At the r2SCAN level, Sc6Sb5Se (space group C2/m) shows a ΔE_hull of 3 meV/atom, a cohesive energy per atom of 4.53 eV per atom, a DOS(EF) of 0.23 per eV per atom, an unrenormalised electronic heat capacity coefficient of 6.5 mJ/(mol K²), a density of 5.39 g cm⁻³ and a heat of formation with spin-orbit effects included of -1.242 eV per atom.
According to r2SCAN, Ta2FeRh9 (space group P4/mmm) has a ΔE_hull of 11 meV/atom, a cohesive energy per atom of 6.26 eV per atom, a DOS(EF) of 0.61 per eV per atom, an unrenormalised electronic heat capacity coefficient of 17.2 mJ/(mol K²), a density of 13.16 g cm⁻³ and a heat of formation with spin-orbit effects included of -0.461 eV per atom.
According to PBEsol+DMFT at 600 K with a fixed double counting, Ti3P (space group P4_2/n, tetragonal) has a smaller of the magnetic-ion shares of the valence and conduction band edge states in DMFT, taken as 0 when no gap exists or a wide band sets it of 0.00 % and an electronic heat capacity coefficient by DMFT of 8.36 mJ/(mol K²).
At the r2SCAN+U level, SrMoO3 (space group P4/mmm, tetragonal) shows a ΔE_hull of 30 meV/atom, a DOS(EF) of 0.14 per eV per atom, an unrenormalised electronic heat capacity coefficient of 1.65 mJ/(mol K²) and a density of 5.97 g cm⁻³. As measured, SrMoO3 (Imma) has a Sommerfeld coefficient of 7.9 mJ/(mol K²) (roughly, from the heat capacity, on single crystals). As measured, SrMoO3 (perovskite, Pm-3m) has a density of 6.12 g/cm³ (from unit-cell volume).
According to PBEsol+DMFT, Ni4Ag5 (space group I4/mmm, tetragonal) has an electronic heat capacity coefficient of 58.284 mJ/(mol K²).
According to r2SCAN, half-Heusler MnPtSb has a phonon contribution to the entropy (T = 50 K) of 14.1 J/(mol K), a phonon contribution to the entropy (T = 100 K) of 42.3 J/(mol K), a phonon contribution to the entropy (T = 200 K) of 85.5 J/(mol K), a phonon contribution to the entropy (T = 298 K) of 113.7 J/(mol K), a phonon contribution to the entropy (T = 600 K) of 164.7 J/(mol K) and a phonon contribution to the entropy (T = 1000 K) of 202.8 J/(mol K).
At the r2SCAN level, Ni3Pd13 (space group Amm2, orthorhombic) shows a ΔE_hull of 20 meV/atom, a cohesive energy per atom of 4.20 eV per atom, a DOS(EF) of 0.86 per eV per atom, an unrenormalised electronic heat capacity coefficient of 32.3 mJ/(mol K²) and a density of 11.28 g cm⁻³.
According to r2SCAN+rVV10, amorphous Si0.8Ca0.2O0.826N0.649 (remark: a learned potential made the glass) has a vibrational entropy S_vib at 300 K of 1.60 k_B per atom and a zero-point vibrational energy (ZPVE) of 100 meV/atom.